Within r2SCAN with HSE06 band edges, Cl on O's site in LaSb5O12 (space group R-3m) (site 18h at 0.13 0.87 0.72, in the growth that favours it most) is found to have a formation energy with Fermi level in mid gap of 1.64 eV.

Si0.90625Sn0.09375/Si0.59375Ge0.40625 on Si0.75Ge0.25(001) was studied in HSE06 + spin-orbit coupling, where its electron barrier from the first layer into the second equals 0.169 eV, its hole barrier from the first layer into the second equals -0.036 eV, its calculated first layer's gap equals 0.818 eV and its calculated second layer's gap equals 0.951 eV.

NiCe2BaS5 (space group No. 140) was studied in DFT (r2SCAN), where its electron density of states mass equals 7.6 m_e, its effective density of conduction states at 300 K equals 5.3e+20 per cm³, its distance to the next conduction band of its spin equals 0.00 eV, its hole density of states mass equals 26 m_e, its effective density of valence states at 300 K equals 3.2e+21 per cm³ and its distance to the next valence band of its spin equals 0.00 eV.

Within DFT (r2SCAN), Al2Ga2Sr (space group No. 129) is found to have a density of 4.40 g/cm³.

Within DFT (r2SCAN), AgYOS (space group No. 166) is found to have a mean Bader charge (Ag) of 0.39 e, a mean Bader charge (Y) of 2.16 e, a mean Bader charge (O) of -1.44 e and a mean Bader charge (S) of -1.11 e.

The (01-18) facet of La4Te3S (space group No. 166) was studied in DFT (r2SCAN) (remark: on (01−18), next to La), where its barrier to splitting adsorbed H2 in r2SCAN equals 0.52 eV, its barrier to splitting gaseous H2 in r2SCAN equals 0.394 eV, its energy of H2's fragments side by side in r2SCAN equals -0.49 eV and its transition-state energy for splitting H2 in r2SCAN equals 0.39 eV.

Within r2SCAN+rVV10, AgBaAs (space group No. 187) is found to have a field gradient Vzz (As) of -10.7 ×10²¹ V/m², a field gradient's asymmetry (As) of 0.00, a quadrupole coupling size (As) of 80.3 MHz and a highest NQR line (As) of 40.2 MHz.

Within DFT (r2SCAN), Pd6AgAl (space group P4/mmm) is found to have a states at the Fermi level of 0.93 per eV per atom.

NbTaBaS6 (space group No. 143) (at 300 K) was studied in r2SCAN+rVV10, where its lattice thermal conductivity equals 0.76 W/(m K), its isotopically pure lattice thermal conductivity equals 0.76 W/(m K), its lattice thermal conductivity in 100 nm grains equals 0.66 W/(m K), its lattice thermal diffusivity equals 0.49 mm²/s, its isochoric heat capacity equals 1.54 MJ/(m³ K) and its heat capacity weighted anharmonic linewidth percent of frequency equals 5.3.

Within r2SCAN+U+rVV10, Co2RbCsCl8 (space group No. 2) is found to have a Neel temperature of 9.1 K, a mean field temperature of 16 K, a Curie Weiss temperature of -20 K, a magnon bandwidth of 2.8 meV, a fastest magnon speed of 2.0 km/s and a slowest magnon speed of 0.50 km/s.

AlInN2 (space group No. 156) was studied in hybrid DFT (HSE06), where its electron effective mass equals 0.20 electron masses.

trigonal GeO2 (10-11)/tetragonal Na2HgO2 (001) was studied in r2SCAN+rVV10, where its work of separation equals 1.09 J/m², its shortest distance across equals 1.71 Å and its interface dipole equals 3.71 eV.

Within DFT (r2SCAN), HoSeO3Cl (space group No. 62) is found to have a mean Bader basin volume (Ho) of 13.3 Å³, a mean Bader basin volume (Se) of 16.4 Å³, a mean Bader basin volume (Cl) of 33.0 Å³ and a mean Bader basin volume (O) of 15.7 Å³.

Within rev-vdW-DF2, stibnite (antimony sulfide) is found to have a lattice constant a of 11.385 Å, a lattice constant b of 3.872 Å and a lattice constant c of 11.099 Å. When Sb2S3 (Pnma) is measured, a = 11.311, b = 3.836, c = 11.227 Å (300 K, powder XRD, on the paper's own axes).

Na2BO2(OH) (space group Pnma) (at 300 K) was studied in DFT (r2SCAN), where its median speed (heat carriers along the worst direction) equals 2.4 km/s.

Within DFT (r2SCAN), ScAgSe2 (space group No. 19) is found to have an electron mass (along a) of 0.57 m_e, an electron mass (along c) of 4.3 m_e and an electron mass (along b) of 5.3 m_e.

Within r2SCAN+U+rVV10, CH2CoO3 (space group R-3) is found to have a magnetic moment of 0.14 μB per atom.

Within HLE17, Zn2SSe (space group No. 115) (+0.8% biaxial strain in the (001) plane) is found to have a calculated smallest direct gap of 2.636 eV.

Within r2SCAN with HSE06 band edges, Cu_Y in CuY3SiS7 (space group No. 173) is found to have a unpaired electrons (charge 0) of 0.00, a unpaired electrons (charge -1) of 1 and a unpaired electrons (charge -2) of 0.00.

Within HSE06 + spin-orbit coupling, electron transport in tetragonal inverse spinel zinc germanate is found to have a highest power factor over relaxation time (600 K) of 6.1 ×10¹⁰ W/(m K² s) and a highest power factor over relaxation time (900 K) of 11 ×10¹⁰ W/(m K² s).

Cu2HgSiS4 (space group I-42m) was studied in DFT (r2SCAN), where its density equals 5.23 g/cm³, its energy above competing phases equals -2 meV/atom and its cohesive energy equals 3.59 eV/atom. In experiments on Cu2HgSiS4 (wurtz-stannite, Pmn21), the density is 5.218 g/cm³ (300 K, X-ray).

Within r2SCAN + spin-orbit coupling, C8H6BrNS (space group No. 19) is found to have a valence spin splitting of 0.00 meV and a conduction spin splitting of 1 meV.

GaZn3Ca3 (space group No. 12) was studied in DFT (r2SCAN), where its plasma frequency equals 3.57 eV, its rms Fermi velocity equals 4.45 ×10⁵ m/s, its resistivity times mean free path equals 18.9 ×10⁻¹⁶ Ω m², its lowest plasma frequency equals 2.26 eV, its highest plasma frequency equals 4.54 eV and its resistivity times mean free path along best axis equals 12.3 ×10⁻¹⁶ Ω m².

Cu4Pd2Ti (space group No. 12) was studied in DFT (PBEsol), where its formation energy equals -0.26 eV per atom.